Computed values

Task: estimate the r²SCAN+rVV10 result for TlLaCdCl<sub>6</sub> (space group P-31c).
Answer: field gradient Vzz (Cd) -0.45 ×10²¹ V/m², field gradient's asymmetry (Cd) 0.00, field gradient Vzz (Cl) 5.26 ×10²¹ V/m², field gradient's asymmetry (Cl) 0.90, quadrupole coupling size (Cl) 10.4 MHz and highest NQR line (Cl) 5.86 MHz

Task: estimate the r²SCAN result for MgTi<sub>2</sub>CoIr<sub>2</sub>Al<sub>2</sub> (space group P-4m2).
Answer: formation energy -0.8 eV per atom

Task: estimate the r²SCAN result for Pt2RhSc (space group #123).
Answer: formation energy -1.0 eV per atom

Task: estimate the r²SCAN result for BaTiGe<sub>2</sub>O<sub>7</sub> (space group C2).
Answer: mean on site force constant (Ba) 164 N/m, mean on site force constant (Ti) 324 N/m, mean on site force constant (Ge) 540 N/m and mean on site force constant (O) 239 N/m

Q: What does r²SCAN+rVV10 give for tin monosulfide (space group P2<sub>1</sub>3)?
A: The shear modulus is 5 GPa and the Young's modulus is 15 GPa.
Measurements on SnS (Pnma) find a shear modulus of 23.11 GPa (polycrystal, 97% dense, ultrasonic speeds) and a Young's modulus of 39.6 GPa (ultrasonic pulse echo).

Q: What does r²SCAN + SOC give for valence-band holes in tellurium trioxide (space group Pnna)?
A: The highest power factor over relaxation time (300 K) is 9.8 ×10¹⁰ W/(m K² s), the highest power factor over relaxation time (600 K) is 22 ×10¹⁰ W/(m K² s) and the highest power factor over relaxation time (900 K) is 26 ×10¹⁰ W/(m K² s).

Task: estimate the r²SCAN+rVV10 result for Mg<sub>2</sub>SnI<sub>6</sub> (space group C2/m).
Answer: mean Bader charge (Mg) 1.68 e, mean Bader charge (Sn) 0.96 e and mean Bader charge (I) -0.72 e

Q: What does r²SCAN give for Ta<sub>6</sub>Mo<sub>5</sub>Sn (space group Immm)?
A: The wavelength (dip in reflectance) is 440 nm and the reflectance (dip in reflectance) is 53 %.

Task: estimate the r²SCAN result for Mg<sub>3</sub>B<sub>7</sub>O<sub>13</sub>Br (space group F-43c).
Answer: electron density of states mass 0.57 m_e, effective density of conduction states at 300 K 1.1e+19 per cm³, distance to the next conduction band 0.98 eV, hole mass 14 m_e, hole density of states mass 22 m_e and effective density of valence states at 300 K 2.6e+21 per cm³

Q: What does r²SCAN give for Sr<sub>2</sub>ZnIn (space group P4/mmm)?
A: The mean Bader charge (Sr) is 1.26 e, the mean Bader charge (Zn) is -1.20 e and the mean Bader charge (In) is -1.32 e.

Q: What does r²SCAN give for Sc<sub>6</sub>Zr<sub>2</sub>O (space group C2/m)?
A: The volume is 21 Å³ per atom.

Task: estimate the HSE06 + SOC result for n-type carriers in Na3BiO(OH)4·2H2O (space group #2).
Answer: Seebeck coefficient at 300 K (doping 1e+18 per cm³) -630 μV/K, Seebeck coefficient at 300 K (doping 1e+19 per cm³) -431 μV/K, Seebeck coefficient at 300 K (doping 1e+20 per cm³) -234 μV/K and Seebeck coefficient at 300 K (doping 1e+21 per cm³) -52 μV/K

Task: estimate the PET-MAD-S 1.6 (machine-learned potential) result for W7Ir (space group Pm-3) (remark: without LO-TO splitting).
Answer: highest zone-center phonon 233 cm⁻¹

Q: What does r²SCAN give for Zr<sub>2</sub>Mn<sub>4</sub>P<sub>3</sub> (space group P-62m)?
A: The electrons per atom (filled shells, Zr 4d) is 3.3, the band centre from the Fermi level (filled shells, Zr 4d) is -2.93 eV, the electrons per atom (filled shells, Mn 3d) is 5.9, the band centre from the Fermi level (filled shells, Mn 3d) is -2.25 eV, the electrons per atom (filled shells, P 3p) is 3.8 and the band centre from the Fermi level (filled shells, P 3p) is -4.94 eV.

Task: estimate the r²SCAN+U result for Sr<sub>3</sub>Fe<sub>2</sub>RuO<sub>9</sub> (space group P4/mmm).
Answer: elastic constant (C11) 319 GPa, elastic constant (C12) 99.4 GPa, elastic constant (C13) 102 GPa, elastic constant (C33) 229 GPa, elastic constant (C44) 92.3 GPa and elastic constant (C66) 99.6 GPa

Task: estimate the r²SCAN+rVV10 result for Rb3BiNp2Te6 (space group C2/m).
Answer: field gradient Vzz (Bi) -9.44 ×10²¹ V/m², field gradient's asymmetry (Bi) 0.35, quadrupole coupling size (Bi) 96.4 MHz and highest NQR line (Bi) 15.9 MHz

Q: What does r²SCAN+rVV10 give for the (103) Ba<sub>6</sub>Bi<sub>3</sub>O<sub>2</sub> surface (space group I4/mmm) (Bi-terminated, with 2 Ba beneath)?
A: The work function is 3.5 eV.

Task: estimate the r²SCAN result for BaCa2MgAu4 (space group R-3m).
Answer: mean Bader charge (Ba) 1.29 e, mean Bader charge (Ca) 1.38 e, mean Bader charge (Mg) 1.51 e and mean Bader charge (Au) -1.39 e

Q: What does G₀W₀@r²SCAN (with r²SCAN's spin-orbit coupling added) give for K<sub>4</sub>UO<sub>2</sub>(PO<sub>4</sub>)<sub>2</sub> (space group P4<sub>2</sub>/nmc)?
A: The theoretical least direct gap by G0W0 with spin-orbit coupling is 6.25 eV and the theoretical excess of the least direct gap over the band gap by G0W0 with spin-orbit coupling is 0.00 eV.

Q: What does r²SCAN+rVV10 give for KNp<sub>2</sub>Se<sub>6</sub> (space group Immm)?
A: The magnetisation is 0.33 T and the spin polarisation at Fermi level is 100 %.

Q: What does r²SCAN+rVV10 give for La<sub>4</sub>GeAsS<sub>2</sub> (space group P2/m)?
A: The nearest neighbours (La–Ge) is 3.02 Å, the nearest neighbours (La–S) is 3.02 Å and the nearest neighbours (La–As) is 3.03 Å.

Task: estimate the r²SCAN with HSE06 band edges result for a Nb<sub>Hf</sub> center in Hf<sub>3</sub>GeO<sub>8</sub> (space group P-43m).
Answer: zero phonon line (hole capture at charge 0) 3.27 eV, relaxation energy (hole capture at charge 0) 0.71 eV, mean phonon energy (hole capture at charge 0) 79 meV, lower bound on the Huang Rhys factor (hole capture at charge 0) 9.1, classical barrier to nonradiative capture (hole capture at charge 0) 2.29 eV and emission peak if radiative (hole capture at charge 0) 2.55 eV

Q: What does PET-OMAD-S (machine-learned potential) give for LaPdGaZn (space group R3m)?
A: The bulk modulus is 70 GPa.

Task: estimate the r²SCAN result for La2GaN3 (space group C2/c).
Answer: highest phonon frequency 801 cm-1, highest longitudinal phonon frequency at gamma 801 cm-1, mean phonon frequency 284 cm-1, Debye temperature of the mean phonon frequency 544 K, widest phonon gap 125 cm-1 and zero point energy 52.8 meV/atom

Task: estimate the r²SCAN result for AgNiIn<sub>3</sub> (space group P3m1).
Answer: formation energy -0.1 eV per atom

Q: What does PBEsol+SOC give for Fe2Ni9Ge (space group P4/mmm)?
A: The density of states within about 0.4 eV of the Fermi level is 0.860 states/eV per atom, the largest spin moment on one atom is 2.870 μB and the largest orbital moment on one atom, in size is 0.054 μB.

Task: estimate the r²SCAN+rVV10 result for non-crystalline Al-Si-Hf-O (cation ratio Al:Si:Hf = 47:33:20) (remark: a learned potential made the glass).
Answer: harmonic heat capacity (100 K) 0.179 J/(g K), harmonic heat capacity (150 K) 0.289 J/(g K), harmonic heat capacity (200 K) 0.382 J/(g K), harmonic heat capacity (250 K) 0.459 J/(g K), harmonic heat capacity (300 K) 0.521 J/(g K) and harmonic heat capacity (400 K) 0.609 J/(g K)

Task: estimate the r²SCAN result for LaMgAg<sub>4</sub>Al<sub>2</sub> (space group R-3m).
Answer: permittivity at 633 nm (ε1) -6.2 and permittivity at 633 nm (ε2) 11

Q: What does r²SCAN give for ScMgPdAu (space group F-43m)?
A: The wavelength (dip in reflectance) is 400 nm and the reflectance (dip in reflectance) is 31 %.

Task: estimate the r²SCAN + SOC result for electrons as charge carriers in AgGaSeS (space group Cc).
Answer: Seebeck coefficient at 600 K (doping 1e+18 per cm³) -339 μV/K, Seebeck coefficient at 600 K (doping 1e+19 per cm³) -159 μV/K and Seebeck coefficient at 600 K (doping 1e+20 per cm³) -50 μV/K

Task: estimate the HSE06+D3 result for an atomically thin sheet of MgPSe<sub>3</sub> (space group R-3) (N = 3 layers).
Answer: cleavage energy 0.2 J/m²

Task: estimate the SevenNet-l3i5 (machine-learned potential) result for SrCa<sub>2</sub>LaNi (space group P4/mmm) ((100) biaxial strain, ε = -1.5%).
Answer: lowest optical phonon at the zone centre (negative if imaginary) -56.20 cm⁻¹